We ran HSE on α-Sr2V2O7 (space group P-1) and found that its theoretical least direct gap is 5.10 eV. Measurements on it find a band gap of 2.97 eV (powder, UV-visible absorption edge). We ran HSE on YMgPTe (space group Pnma) and found that its theoretical least direct gap is 1.24 eV. When thallium(I) arsenate (Tl3AsO4) (space group P6_3) is calculated with GW (G0W0@r²SCAN), the theoretical least direct gap is 4.43 eV, the quasiparticle weight at valence top is 0.78, the quasiparticle weight at conduction bottom is 0.83, the theoretical band gap with spin-orbit coupling is 4.13 eV and the theoretical least direct gap with spin-orbit coupling is 4.35 eV. When Be2AlPSe2 (space group Cmc2_1) is calculated with HSE, the theoretical least direct gap is 3.35 eV and the density is 3.54 g/cm³. We ran HSE on hexagonal FeInO3 (space group P6_3/mmc) and found that its theoretical least direct gap is 3.11 eV. We ran r²SCAN on RbAu(IO3)4 (space group C2) and found that its theoretical least direct gap is 2.72 eV and its theoretical band gap with spin-orbit coupling is 2.65 eV. When it is measured, the band gap is 2.5 eV. We ran HSE on AlNS2Cl4 (space group Pnma) and found that its theoretical least direct gap is 3.05 eV and its theoretical band gap with spin-orbit coupling is 3.01 eV. When Cs3Ce2YSe6 (space group C2/m) is calculated with HSE, the theoretical least direct gap is 3.09 eV. When sodium tetrafluoroborate (NaBF4) (space group I-4) is calculated with r²SCAN, the theoretical least direct gap is 9.15 eV. When C4H12F6N10Si (space group P-1) is calculated with HSE, the theoretical least direct gap is 5.46 eV and the theoretical band gap with spin-orbit coupling is 5.45 eV. When Fe2Al9Si4O24 (space group C2/m) is calculated with HSE, the theoretical least direct gap is 0.67 eV. We ran HSE on K2Mo2O5(C2O4)2·2H2O (space group P2_1/c) and found that its theoretical least direct gap is 4.16 eV and its theoretical band gap with spin-orbit coupling is 4.15 eV.